DFT results

| compound | symmetry | case | experiment | functional | result |
|---|---|---|---|---|---|
| In3GaB2P6 | P3m1 | - | - | PET-OMat-S+D3(BJ) (machine-learned potential) | C44 29.89 GPa; ν (Hill average) 0.318; Vickers hardness (empirical model) 5.341 GPa; longitudinal sound speed in the polycrystalline material 5.485 km/s; speed of sound (shear waves, polycrystal) 2.835 km/s; ΘD (elastic) 350.8 K |
| CaAgAs | P6_3mc | - | CaAgAs (P-62m): Debye temperature = 278 K (single crystal, calorimetric, low-temperature Cp/T fit with T^3 and T^5 terms) | DFT (PBEsol) | C44 36.62 GPa; ν (Hill average) 0.265; longitudinal sound speed in the polycrystalline material 4.244 km/s; speed of sound (shear waves, polycrystal) 2.400 km/s; ΘD (elastic) 286.9 K |
| PdNi2Si4 | R-3m | - | - | SevenNet-l3i5 (machine-learned potential) | C44 46.60 GPa; ν (Hill average) 0.418; longitudinal sound speed in the polycrystalline material 5.727 km/s; speed of sound (shear waves, polycrystal) 2.151 km/s; ΘD (elastic) 302.7 K |
| PdPt4Ag4 | I4/mmm | - | - | EAM (force field) | C44 77.53 GPa; highest Gamma-point phonon wavenumber of the calculated cell 191.6 cm-1; mixing energy relative to Pd5Ag4 and Pt5Ag4 in the I4/mmm structure 35.37 meV atom⁻¹; ν (Hill average) 0.374; longitudinal sound speed in the polycrystalline material 4.179 km/s; speed of sound (shear waves, polycrystal) 1.876 km/s |
| MnCu4ZnAlGa | P4/mmm | - | - | MACE-MPA-0 (machine-learned potential) | C44 79.92 GPa; ν (Hill average) 0.379; longitudinal sound speed in the polycrystalline material 4.505 km/s; speed of sound (shear waves, polycrystal) 1.986 km/s; ΘD (elastic) 282.5 K |
| ZrCuGe | P-62m | - | - | MACE-MPA-0 (machine-learned potential) | C44 110.7 GPa; ν (Hill average) 0.289; longitudinal sound speed in the polycrystalline material 5.247 km/s; speed of sound (shear waves, polycrystal) 2.859 km/s; ΘD (elastic) 373.9 K |
| LuNiZn4 | P-6m2 | - | - | MACE-MPA-0 (machine-learned potential) | C44 50.18 GPa; ν (Hill average) 0.261; longitudinal sound speed in the polycrystalline material 4.305 km/s; speed of sound (shear waves, polycrystal) 2.449 km/s; ΘD (elastic) 324.7 K |
| KLiS | P4/nmm | - | - | PET-OMAD-S (machine-learned potential) | C44 16.11 GPa; highest Gamma-point phonon wavenumber of the calculated cell 403.9 cm-1; ν (Hill average) 0.242; longitudinal sound speed in the polycrystalline material 5.079 km/s; speed of sound (shear waves, polycrystal) 2.964 km/s; ΘD (elastic) 354.9 K |
| Mo3Co3Al2 | R32 | - | - | PET-OMat-S (machine-learned potential) | C44 54.51 GPa; ν (Hill average) 0.388; longitudinal sound speed in the polycrystalline material 5.651 km/s; speed of sound (shear waves, polycrystal) 2.421 km/s; ΘD (elastic) 342.0 K |
| Ga2AsBi | I-42d | - | - | optPBE-vdW | C44 34.36 GPa; ν (Hill average) 0.245; longitudinal sound speed in the polycrystalline material 3.613 km/s; speed of sound (shear waves, polycrystal) 2.099 km/s; ΘD (elastic) 226.8 K |
| Sr3Ca3SnS8 | R-3m | - | - | PET-OMAD-S (machine-learned potential) | C44 36.23 GPa; ν (Hill average) 0.248; longitudinal sound speed in the polycrystalline material 5.212 km/s; speed of sound (shear waves, polycrystal) 3.018 km/s; ΘD (elastic) 338.8 K |
| AlNiO3 | R3c | on the lattice of TiNiO3 | - | MACE-MPA-0 (machine-learned potential) | C44 24.54 GPa; ν (Hill average) 0.329; longitudinal sound speed in the polycrystalline material 6.169 km/s; speed of sound (shear waves, polycrystal) 3.117 km/s; ΘD (elastic) 475.5 K |
| GeSn9 | R3m | - | - | PET-OMat-S (machine-learned potential) | C44 17.58 GPa; ν (Hill average) 0.271; Vickers hardness (empirical model) 2.969 GPa; longitudinal sound speed in the polycrystalline material 3.424 km/s; speed of sound (shear waves, polycrystal) 1.920 km/s; ΘD (elastic) 193.5 K |
| SrYZn2Ga2 | P-3m1 | - | - | SevenNet-l3i5 (machine-learned potential) | C44 18.87 GPa; ν (Hill average) 0.309; longitudinal sound speed in the polycrystalline material 3.793 km/s; speed of sound (shear waves, polycrystal) 1.994 km/s; ΘD (elastic) 234.0 K |
| Cu2GaScS4 | I-4 | - | - | MACE-MPA-0 (machine-learned potential) | C44 26.30 GPa; ν (Hill average) 0.369; longitudinal sound speed in the polycrystalline material 4.988 km/s; speed of sound (shear waves, polycrystal) 2.270 km/s; ΘD (elastic) 279.2 K |
| BaPdZnIn | R3m | - | - | PET-OMAD-S (machine-learned potential) | C44 10.59 GPa; ν (Hill average) 0.358; longitudinal sound speed in the polycrystalline material 3.128 km/s; speed of sound (shear waves, polycrystal) 1.471 km/s; ΘD (elastic) 166.6 K |